brookite titanium dioxide (Pbca), p-type transport; r2SCAN + SOC; maximum power factor per unit relaxation time (PF/τ) at 300 K: 14 ×10¹⁰ W/(m K² s); maximum power factor per unit relaxation time (PF/τ) at 600 K: 32 ×10¹⁰ W/(m K² s); maximum power factor per unit relaxation time (PF/τ) at 900 K: 43 ×10¹⁰ W/(m K² s)
Sr3Sn2Se5 (C2/m); r2SCAN+rVV10; volume: 29.2 Å³ per atom
Be7SiN6 (P4_2/nnm); DD-RSH-CAM; computed DD-RSH-CAM direct–fundamental gap difference Eg,dir − Eg: 0.00 eV
Nb2CoIr9 (P4/mmm), 193Ir Mössbauer spectrum; r2SCAN; mean IS (vs. metallic Ir): 0.51 mm/s
cubic Y2O3 (Ia-3), Al on Y's site next to Ge on Y's site; HSE06; binding energy of the complex for Al_{Y}^{+} + Ge_{Y}^{+} -> (Al_{Y}-Ge_{Y})^{2+} (> 0 is attractive): 0.61 eV; binding energy of the complex for Al_{Y}^{0} + Ge_{Y}^{+} -> (Al_{Y}-Ge_{Y})^{+} (> 0 is attractive): 0.56 eV; binding energy of the complex for Al_{Y}^{0} + Ge_{Y}^{-} -> (Al_{Y}-Ge_{Y})^{-} (> 0 is attractive): 0.67 eV
BeTe (F-43m); HSE06; computed VBM–CBM gap: 2.70 eV; vs measured: band gap 2.8 eV (indirect)
C13H12N4O (P-1); r2SCAN+rVV10; energy above the convex hull: 264 meV per atom; cohesive energy (E_coh): 5.03 eV per atom; density ρ: 1.43 g/cm³
Ba2BiSbO6 (R-3), antisite Sb on the Bi sublattice (SbBi), at the chemical potential limit most favorable to the defect; r2SCAN with HSE06 band edges; formation energy at the VBM for charge state +2: -2.46 eV; formation energy at the VBM for charge state +1: -0.54 eV; formation energy at the VBM for charge state 0: 0.67 eV; formation energy at the VBM for charge state -1: 3.75 eV; formation energy at the VBM for charge state -2: 6.08 eV
LaAuS2 (R-3m); PBEsol; minimum optical phonon frequency ω_min at the Γ point (imaginary modes negative): 54.76 cm⁻¹; mean clamped-ion dielectric constant: 5.732; static refractive index n(0) averaged over directions: 2.394; birefringence n∥ − n⊥ relative to the optic axis: 0.405
Hf2Sn2Se3S5 (Cm); HSE06+D3(BJ); formation energy: -1.15 eV per atom
CoSe (cobalt(II) selenide), freestanding sheet, bilayer, 0° twist, Se atop Se; optB86b-vdW; average DOS within approximately ±0.2 eV of the Fermi level: 0.931 states/eV per atom
YPdGa2 (Cmcm); r2SCAN; relative increase in electrical resistivity with temperature at 300 K: 0.35 % per K; specific electrical resistance at 77 K: 4.1 μΩ-cm; lowest 8 nm nanowire resistivity among the three axes at 300 K: 39 μΩ-cm; current-weighted carrier mean free path ℓ (300 K): 7.4 nm; Drude momentum relaxation time at 300 K: 11 fs; electronic heat conductivity λe at 300 K by the Wiedemann–Franz–Lorenz law: 32 W m-1 K-1
Y2CoAl8 (P4/mmm); r2SCAN; single-crystal elastic constant C11: 198 GPa; single-crystal elastic constant C12: 40.3 GPa; single-crystal elastic constant C13: 39.3 GPa; single-crystal elastic constant C33: 199 GPa; single-crystal elastic constant C44: 73.8 GPa; single-crystal elastic constant C66: 73.8 GPa
YPd2Cu3 (P6/mmm); r2SCAN; B0: 135 GPa
Ni4Pt5Ag (P4/mmm); r2SCAN; CIELAB lightness L*: 85; a*: 1; b* (CIELAB color): 2; C*: 2
Ca4PtO6 (R-3c); HSE06; HSE06 bulk modulus: 118 GPa; elastic shear modulus μ at the HSE06 level: 55 GPa; E (HSE06): 142 GPa
C23H13Cl2NO (P-1); r2SCAN; r2SCAN band gap without spin-orbit coupling: 1.76 eV
Pb4Sn3S7 (Imm2), neutral Pb vacancy (VPb) (site 3 of 4), supercell size: 28 atoms, reference: pure elements; AM05 (remark: doubtful: it includes the strain energy of another functional's geometry); E_form: 1.47 eV
MgSc2O4 (R3m); PET-OMat-S (machine-learned potential); minimum optical phonon frequency ω_min at the Γ point (imaginary modes negative): 133.8 cm⁻¹; average lattice thermal conductivity at 300 K: 14.42 W m-1 K-1; κL perpendicular to c at 300 K: 15.12 W m-1 K-1; phonon thermal conductivity along the c-axis at 300 K: 13.04 W m-1 K-1; direction-averaged lattice contribution to the thermal conductivity at 300 K with every element isotopically pure: 14.49 W m-1 K-1
TaMnCoAl (F-43m); r2SCAN shifted to the HSE06 gap; direct absorption coefficient at 589 nm: 22 per μm; ideal solar cell efficiency for a 0.5 μm thick absorber with direct absorption only: 28.6 %
Sr2YCu3O6 (P4/mmm); r2SCAN shifted to the HSE06 gap; refractive index perpendicular to the c axis at 589 nm: 2.41; index of refraction for c-polarized light (589 nm): 2.00
Ba2Zn (I4/mmm); r2SCAN+rVV10; ħω_p: 3.60 eV; root-mean-square Fermi velocity: 4.36 ×10⁵ m/s; electrical resistivity times electron MFP: 17.5 ×10⁻¹⁶ Ω m²; lowest Drude plasma frequency: 3.13 eV; Drude plasma energy (maximum over directions): 3.82 eV; ρλ product along the best axis: 15.5 ×10⁻¹⁶ Ω m²
full-Heusler Ni2MnSn; r2SCAN; formation energy: -0.23 eV per atom; vs measured: formation enthalpy -119 kJ/mol (by high-temperature direct reaction calorimetry)
RbPuTe4 (P4/nbm); r2SCAN+rVV10; energy above the convex hull: 0.0 meV per atom; cohesive energy (E_coh): 3.43 eV per atom; density ρ: 6.48 g/cm³; formation energy E_f calculated with spin–orbit coupling (SOC): -0.984 eV per atom
Er4O3Br4 (Pmm2); r2SCAN+rVV10; formation energy: -2.98 eV per atom
TiV2 (I4/mmm); PBEsol; modulus of rigidity: 37 GPa; Young's modulus: 104 GPa
ScHf2Ni2 (P4/mbm); r2SCAN; density of states at the Fermi level with spin-orbit coupling: 0.89 per eV per atom; atomization energy per atom with SOC: 5.40 eV per atom
LaAuO2 (R-3m); G0W0 with the Bethe-Salpeter equation (from r2SCAN) (remark: estimated for the indirect exciton, with the direct one at 3.82 eV); computed optical band gap (G0W0-BSE): 3.72 eV
ML GaTe on an In(101) electrode; r2SCAN+rVV10; work per unit area to rigidly separate the interface: 0.337 J m-2; interlayer distance: 3.413 Å; WF of the contact: 3.901 eV; VL shift on addition of the two-dimensional layer: 0.033 eV
Hg3CdS4 (Pmn2_1), antisite Hg on the Cd sublattice (HgCd); HSE06 (remark: further charges may be stable); E(0/2+) - E_VBM: 0.01 eV; E_CBM - E(0/2+): 0.88 eV
C13H16Ru (P-1); r2SCAN+rVV10 shifted to the HSE06 gap; n(0): 1.90; high-frequency relative permittivity: 3.59; n(589 nm): 1.95; birefringence in the long-wavelength limit: 0.241; double refraction for 589 nm light: 0.297; Abbe number (νd): 24
Ta5Ge3 (I4/mcm), temperature: 600 K; r2SCAN (remark: metallic, and in good metals electrons carry most of the heat; by r2SCAN, their part is 22 W/(m K) at 300 K; the lattice part leaves out scattering by electrons, so may be too high); κph: 4.5 W m-1 K-1; lattice thermal conductivity without isotope scattering: 4.5 W m-1 K-1; lattice thermal conductivity κL for 100 nm grains: 3.1 W m-1 K-1; lattice contribution to the thermal diffusivity: 1.8 mm²/s; volumetric heat capacity at constant volume: 2.47 MJ/(m³ K); anharmonic phonon linewidth as a percentage of phonon frequency (weighted by heat capacity): 1.0